- chalcopyrite AlAgSe$_2$ (I$\bar{4}$2d, No. 122): r²SCAN orientation-averaged linear thermal expansion coefficient α$_L$(300 K) 5.700 10⁻⁶/K, mode-averaged Grüneisen parameter at T = 300 K 0.651, C$_p$ at 300 K 92.68 J/(mol K), entropy at 298.15 K 151.12 J/(mol K)
- Li9BiSb2 (Immm): PET-OMAD-S (machine-learned potential) orientation-averaged linear thermal expansion coefficient α$_L$(300 K) 37.40 10⁻⁶/K, mode-averaged Grüneisen parameter at T = 300 K 1.664, C$_p$ at 300 K 280.1 J/(mol K), entropy at 298.15 K 345.5 J/(mol K)
- monoclinic beryllium cadmium telluride BeCd$_3$Te$_4$ (Cm, No. 8): PET-OMAD-S (machine-learned potential) orientation-averaged linear thermal expansion coefficient α$_L$(300 K) 7.561 10⁻⁶/K, mode-averaged Grüneisen parameter at T = 300 K 0.762, C$_p$ at 300 K 190.56 J/(mol K), entropy at 298.15 K 342.88 J/(mol K)
- SnP3 (R-3m): PBEsol orientation-averaged linear thermal expansion coefficient α$_L$(300 K) 10.10 10⁻⁶/K, mode-averaged Grüneisen parameter at T = 300 K 0.765, C$_p$ at 300 K 90.24 J/(mol K), entropy at 298.15 K 116.24 J/(mol K)
- cubic barium oxide BaO (F$\bar{4}$3m, No. 216): PET-OMAD-S (machine-learned potential) orientation-averaged linear thermal expansion coefficient α$_L$(300 K) 8.498 10⁻⁶/K, mode-averaged Grüneisen parameter at T = 300 K 0.893, C$_p$ at 300 K 46.18 J/(mol K), entropy at 298.15 K 74.16 J/(mol K) [measured: BaO (B1, Fm-3m): linear thermal expansion coefficient = 17.8 10⁻⁶/K (293 to 1148 K); BaO (Fm-3m): heat capacity = 47.78 J/(mol K), standard entropy = 70.29 J/(mol K) (298 K); BaO (rock salt, Fm-3m): Grüneisen parameter = 1.598 (296 K)]
- Pt4Se3S (I-42m): r²SCAN orientation-averaged linear thermal expansion coefficient α$_L$(300 K) 4.008 10⁻⁶/K, mode-averaged Grüneisen parameter at T = 300 K 0.761, C$_p$ at 300 K 184.32 J/(mol K), entropy at 298.15 K 265.68 J/(mol K)
- rhombohedral palladium platinum arsenide Pd$_3$PtAs$_8$ (R$\bar{3}$, No. 148): PBEsol orientation-averaged linear thermal expansion coefficient α$_L$(300 K) 8.444 10⁻⁶/K, mode-averaged Grüneisen parameter at T = 300 K 1.581, C$_p$ at 300 K 283.3 J/(mol K), entropy at 298.15 K 365.6 J/(mol K)
- chalcopyrite GaCuS$_2$ (I$\bar{4}$2d, No. 122): PET-OMAD-S (machine-learned potential) orientation-averaged linear thermal expansion coefficient α$_L$(300 K) 7.654 10⁻⁶/K, mode-averaged Grüneisen parameter at T = 300 K 0.935, C$_p$ at 300 K 90.40 J/(mol K), entropy at 298.15 K 119.84 J/(mol K) [measured: linear thermal expansion coefficient = 8.83 10⁻⁶/K (295 K, quoted from Yamamoto et al. 1979), heat capacity = 89.2 J/(mol K) (single crystal)]